First-principles data

Experimentally, Sb2Te2Se (R-3m) has a = 4.188, c = 29.937 Å (tetradymite type). With DFT (LDA), we obtain for tetradymite-type Sb2Te2Se a lattice constant a of 4.156 Å and a lattice constant c of 29.072 Å.
With DFT (r2SCAN), we obtain for scheelite-type EuMoO4 a volume of 13.9 Å³/atom.
Calculations on LaY2O4I (space group P4/mmm, #123) with r2SCAN+D3(BJ)-ATM yield an energy of formation of -3.49 eV/atom.
With a hybrid's calculation of manganese's light (HSE06 ΔSCF on r2SCAN+U's structure, scaled to measurement), we obtain for Mg2GaSbO6 (space group R3, #146) an energy of Mn²⁺'s emission of 1.78 eV.
With r2SCAN+rVV10, we obtain for Ag2Sn2Ge3P6 (space group I-42m) a shear modulus of 33 GPa and a Young's modulus of 83 GPa.
Calculations on Fr3Ag3Sb2 (space group R-3m, #166) with r2SCAN+SOC (remark: doubtful) yield a mean electron mass of 0.47 m_e.
Calculations on Nb6PdGa (space group Pm-3) with MS-B86bl yield a volume of 17.1 Å³/atom.
With hybrid DFT (HSE06), we obtain for a defect pair of a C atom occupying an As lattice site and a Zn atom occupying a Ga lattice site in CuAu-I ordered InGaAs2 (ordered alloy) a binding energy (positive if they attract) (C_As(-1) + Zn_Ga(-1) → C_As–Zn_Ga(-2)) of -0.40 eV.
With DFT (r2SCAN), we obtain for SrCaHf2O6 (space group Pmc21, #26) a largest longitudinal e of 0.22 C/m², a largest longitudinal d of 1.0 pC/N, a largest shear d of 2.5 pC/N, a size of hydrostatic d of 0.1 pC/N, a largest longitudinal g of 3.6 mV m/N and a largest thickness coupling k2 of 0.1 %.
Calculations on AuGeS (space group Amm2, #38) with DFT (r2SCAN) yield a band centre from the Fermi level (filled shells, S 3p) of -4.57 eV.
Calculations on Cs6CdBr8 (space group Fm-3m) with r2SCAN+rVV10 yield an energy above hull of 66 meV/atom, a cohesive energy of 3.00 eV/atom and a density of 3.61 g/cm³.
With DFT (r2SCAN), we obtain for Mg3Nb6O11 (space group P-3m1, #164) an electron density of states mass of 2.8 m_e, an effective density of conduction states at 300 K of 1.2e+20 per cm³, a distance to the next conduction band of 1.14 eV, a hole mass of 2.1 m_e, a hole density of states mass of 3.2 m_e and an effective density of valence states at 300 K of 1.5e+20 per cm³.
With DFT (r2SCAN), we obtain for the (110) facet of Th6Mg23 (space group Fm-3m, #225) (Th2Mg11 termination above 2 Mg) a work function of 3.60 eV.
Calculations on AgInSn (space group P1, #1) with DFT (r2SCAN) yield a states at the Fermi level per eV per atom of its element (Ag 4d) of 0.053, a states at the Fermi level per eV per atom of its element (In 5s) of 0.12, a states at the Fermi level per eV per atom of its element (In 5p) of 0.26, a states at the Fermi level per eV per atom of its element (Sn 5s) of 0.081 and a states at the Fermi level per eV per atom of its element (Sn 5p) of 0.39.
Calculations on InAl2F9 (space group P321, #150) with DFT (r2SCAN) yield a largest shear thickness coupling k2 of 5.2 %, a largest clamped film e31f of 0.35 C/m² and a largest harvesting figure of 2.8 GPa.
With PET-OMat-S+D3(BJ) (machine-learned potential), we obtain for InAl7As5P3 (space group R3m, #160) a lowest optical phonon at the zone centre (negative if imaginary) of 31.39 cm⁻¹.
Calculations on Zr5GaGe3 (space group P63/mcm, #193) with DFT (r2SCAN) yield a bulk modulus of 128 GPa.
With DFT (r2SCAN), we obtain for Sr3Hf2O7 (space group Ccce, #68) a volume of 14.6 Å³/atom.
Calculations on C17H17ClN2O2 (space group Pc, #7) with hybrid DFT (HSE06) yield a calculated least direct gap of 3.08 eV and a calculated band gap with spin-orbit coupling of 3.05 eV.
Calculations on CsNa2PuF6 (space group R3, #146) with DFT (r2SCAN) yield a nearest neighbours (Na–F) of 2.25 Å, a nearest neighbours (Pu–F) of 2.29 Å and a nearest neighbours (Cs–F) of 2.91 Å.
Calculations on Nb6Mo5Ir (space group Immm, #71) with DFT (r2SCAN) yield an elastic constant (C11) of 356 GPa, an elastic constant (C12) of 143 GPa, an elastic constant (C13) of 201 GPa, an elastic constant (C22) of 417 GPa, an elastic constant (C23) of 140 GPa and an elastic constant (C33) of 362 GPa.
With r2SCAN+U, we obtain for K2CoP4O12 (space group Cc) a net moment of 0.16 μB/atom.
With EAM (force field), we obtain for Ni2Au (space group I4/mmm, #139) an elastic constant C44 of 78.75 GPa, a Poisson's ratio (Hill average) of 0.405, a longitudinal speed of sound in a polycrystal of 3.540 km/s, a transverse speed of sound in a polycrystal of 1.412 km/s and an elastic Debye temperature of 202.4 K.
Calculations on PbPdP2O7 (space group Pnma) with DFT (r2SCAN) yield an energy above hull of 0.0 meV/atom, a cohesive energy of 4.97 eV/atom, a density of 5.41 g/cm³ and a formation energy with spin-orbit coupling of -1.879 eV/atom.
Calculations on N migration by the interstitial mechanism in ZnS (zinc-blende, charge -1) with RPA+ on r2SCAN's orbitals (remark: this method missed its lab check) yield a migration barrier (in all three dimensions) of 1.42 eV.
Calculations on Eu2PI (space group R-3m, #166) with r2SCAN+rVV10 yield a percent change of axes for 1 percent of volume (a) of 0.30 and a percent change of axes for 1 percent of volume (c) of 0.40.
With r2SCAN+U, we obtain for KBa4Np3O12 (space group R-3, #148) a volume of 17.3 Å³/atom.
Calculations on Sc2MgAl5 (space group Amm2, #38) with DFT (r2SCAN) yield a volume of 17.9 Å³/atom.
Calculations on Y3Pd4Ge4 (space group Immm, #71) with DFT (r2SCAN) yield a states at the Fermi level per eV per atom of its element (Y 4d) of 0.65, a states at the Fermi level per eV per atom of its element (Pd 4d) of 0.39, a states at the Fermi level per eV per atom of its element (Ge 4s) of 0.022 and a states at the Fermi level per eV per atom of its element (Ge 4p) of 0.54.
Calculations on LiTi3Cl8 (space group Cm, #8) with r2SCAN+U+rVV10 yield an electron mass within layers of 1.5 m_e, an electron density of states mass of 7.1 m_e, an effective density of conduction states at 300 K of 4.8e+20 per cm³, a distance to the next conduction band of its spin of 0.87 eV, a hole mass of 5.6 m_e and a hole mass within layers of 3.7 m_e.
Calculations on a Cd antisite on the Te site in MgCd2Te3 (space group Cc, #9) (4a site (0.38, 0.42, 0.13), most favorable growth conditions for the defect) with r2SCAN+rVV10 with HSE06 band edges (remark: further charges may be stable) yield a formation energy with Fermi level at valence band top (charge +2) of 0.50 eV, a formation energy with Fermi level at valence band top (charge +1) of 1.60 eV, a formation energy with Fermi level at valence band top (charge 0) of 2.54 eV, a formation energy with Fermi level at valence band top (charge -1) of 4.74 eV, a formation energy with Fermi level at valence band top (charge -2) of 6.84 eV and a formation energy with Fermi level at valence band top (charge -3) of 9.86 eV.
With DFT (r2SCAN), we obtain for Li2Zr2Ir2SnGe (space group P-4m2, #115) a distance to the next valence band of 0.00 eV.